First-principles data

When Li2HfO3 (C2/c) is measured, the formation enthalpy is -1774 kJ/mol (monoclinic, 298 K).
Task: estimate the GGA-PBE result for lithium hafnate in C2/c.
Answer: E_f -2.8 eV/atom

Task: estimate the r²SCAN result for KIBr2 in Pa-3.
Answer: theoretical lowest direct bandgap 2.43 eV

As measured, SnO2 (P42/mnm) at ambient pressure has a band gap of 3.62 eV (300 K).
Q: What does LDA give for rutile SnO2 in P42/mnm (at 1.5 GPa)?
A: The theoretical min. direct gap is 1.200 eV.

Q: What does HSE06 give for TlAgZn3Te5 in P1?
A: The theoretical band gap is 1.1 eV.

Experiment gives unstrained Al (Fm-3m) an electron–phonon coupling constant of 0.4.
Q: What does GGA-PBEsol give for aluminum in Fm-3m (+1% biaxial strain in the (110) plane) (remark: doubtful: the k-mesh, or the interpolation on it, may be too coarse)?
A: The electron-phonon coupling constant λ is 0.427 and the electron mean free path at 300 K is 21.92 nm.

When WB (I41/amd) is measured, the bulk modulus is 381 GPa (powder, radial X-ray diffraction in a diamond anvil cell to 36 GPa).
Q: What does PET-OMAD-S (machine-learned potential) give for tetragonal tungsten monoboride?
A: The bulk modulus K is 313 GPa.

Task: estimate the the learned potential PET-OMATPES, at its own relaxed structure and not DFT's result for Th2Fe15Be2 in R-3m.
Answer: MLIP-relaxed volume 13.85 Å^3/atom, formation energy ΔE_f with structures relaxed and evaluated by a machine-learned interatomic potential 0.068 eV/atom and ΔE_MLIP vs. competing phases (all phases MLIP-relaxed) 104 meV per atom

Q: What does GGA-PBEsol give for YPtSi in Pnma?
A: The volume is 18 Å^3/atom.

Task: estimate the LDA result for hcp cadmium in P63/mmc.
Answer: electronic DOS in a window of about ±0.2 eV centered on the Fermi energy 0.235 states/eV per atom

Q: What does HSE06+D3 give for UWO6 in R-3?
A: The E_f is -2.5 eV/atom.

Q: What does r²SCAN give for PaTl3 in Pm-3m?
A: The net spin moment is 0.0 μ_B/atom.

Task: estimate the r²SCAN result for MoGeSi in I4mm (remark: doubtful).
Answer: basal-plane resistivity due to electron-phonon scattering at 300 K 19.92 μΩ-cm, c-axis electron-phonon resistivity at 300 K 14.55 μΩ-cm, electron-phonon coupling constant λ 0.080 and electron mean free path at 300 K 37.28 nm

Task: estimate the PET-OMat-S (machine-learned potential) result for In3P2As in I-4m2 (remark: without LO-TO splitting).
Answer: top zone-centre optical mode 302 1/cm

Task: estimate the r²SCAN result for ThRuSi3 in I4mm.
Answer: volume 18 Å^3/atom

As measured, GaP0.5As0.5 (alloy, F-43m) has a smallest direct gap of 2.04 eV (polycrystal, 1e+17 carriers per cm³, 300 K, electroreflectance).
Task: estimate the PBE0@PBE result for the (11-20) face of Ga2PAs in P3m1 (5.9 Å film).
Answer: theoretical min. direct gap 2.813 eV

Task: estimate the r²SCAN, for the best-conducting or the mean polarisation result for NiAs-type titanium arsenide.
Answer: lowest plasmon excitation energy (polarization-averaged or polarized along the best-conducting direction) 19.81 eV

Task: estimate the r²SCAN result for ThPtP in I41md.
Answer: E_f -1.5 eV/atom

Q: What does PBEsol, for the best-conducting or the mean polarisation give for AgIr2S4 in Fd-3m (wavelength: 555, thickness: 200)?
A: The lowest plasmon excitation energy (polarization-averaged or polarized along the best-conducting direction) is 0.96 eV.

Task: estimate the GGA-PBEsol result for barium zinc tungstate in Fm-3m (at 2 GPa).
Answer: lowest zone-center optical phonon frequency (negative if imaginary) 104.8 1/cm, κ_l,avg (300 K) 4.515 W/(m·K) and mean phonon thermal conductivity κ_ph at 300 K, excluding phonon-isotope scattering 4.543 W/(m·K)

Q: What does HSE06 give for LiLuTe2 in P-3m1?
A: The theoretical band gap is 1.8 eV.

Task: estimate the r²SCAN+D3 result for SrZrTeSe2 in Pnma.
Answer: E_f -1.7 eV/atom

Task: estimate the r²SCAN result for PtBrCl in P-1.
Answer: electronic contribution to the dielectric constant from r2SCAN 5.16

Task: estimate the r²SCAN result for Li2CuBeP2 in P-4m2.
Answer: net spin moment 0.0 μ_B/atom

Task: estimate the PET-OMAD-S (machine-learned potential) result for Hf2NbC2N in I4mm.
Answer: bulk modulus K 251 GPa